Calculated properties

formula, space group, case, theory, remark, result, observed
milotaite (PdSbSe), -, -, r2SCAN, -, share of sunlight that a flat surface absorbs 47 %; transmittance of daylight through a film 200 nm thick 0.0 %, -
tetragonal SnAg2Te2, P4/nmm, -, HSEsol, -, energy of formation -0.18 eV/atom, -
CdZn4SSe4, Imm2, +3.6% shear strain between [001] and [100], PBE, -, theoretical smallest direct gap 1.144 eV, -
NiAs-type CuSn, -, +1.2% isotropic strain within the (0001) plane, PBEsol, -, "resistivity times mean free path, ρλ (in the basal plane) 8.494 10⁻¹⁶ Ω m²; resistivity times mean free path, ρλ (along c) 10.28 10⁻¹⁶ Ω m²; energy relative to the unstrained cell 3.108 meV/atom; mean in-plane stress, positive in tension 2.274 GPa", -
triclinic ScAuGd2O6, P-1, -, r2SCAN, -, energy of formation -2.90 eV/atom, -
cubic Y2Mg3As4, P-43m, +1.5% isotropic strain within the (001) plane, mBJ, -, theoretical smallest direct gap 2.104 eV, -
MgFeBeH6, R3, -, r2SCAN, -, energy of formation -0.15 eV/atom, -
cubic MgCsAs, P213, -, r²SCAN+rVV10, -, density 3.95 g/cm³; energy above competing phases 189 meV/atom; cohesive energy 2.55 eV/atom, -
cubic SrF2, Fm-3m, at 6 GPa, PBE, -, lowest optical phonon at the zone centre (negative if imaginary) 248.0 cm⁻¹, -
K4Br3F, Pm-3m, -, r²SCAN+D3(BJ), doubtful: it includes the strain energy of another functional's geometry, energy of formation -2.25 eV/atom, -
orthorhombic UCa2F7, Immm, -, r2SCAN, the magnetic order is undecided, largest atomic moment 2.54 μB; magnetisation 0.26 T; lead of parallel spins over the best other order 0.0 meV per magnetic atom, -
hexagonal Ni3MgB2, P6222, -, r2SCAN, -, net moment 0.00 μB/atom, -
rhombohedral InBiSe3, R3m, -, HSE06, -, theoretical band gap 1.22 eV, "InBiSe3 (alloy, R-3m): band gap 0.85 eV (film, optical)"
tetragonal NH4NaI2, P-42m, -, "r²SCAN, of the electrons alone, at long wavelengths", -, birefringence 0.010; refractive index 1.843, -
beta-Li3PO4, Pmn21, -, r2SCAN, -, density 2.51 g/cm³; energy above competing phases -151 meV/atom; cohesive energy 5.02 eV/atom, "density 2.46 g/cm³ (lithiophosphate, measured specific gravity)"
tetragonal Tc2Ti2Zr, I4/mmm, -, isotropic Eliashberg theory in r²SCAN, -, superconducting temperature by isotropic Eliashberg theory in r2SCAN 2.2 K, -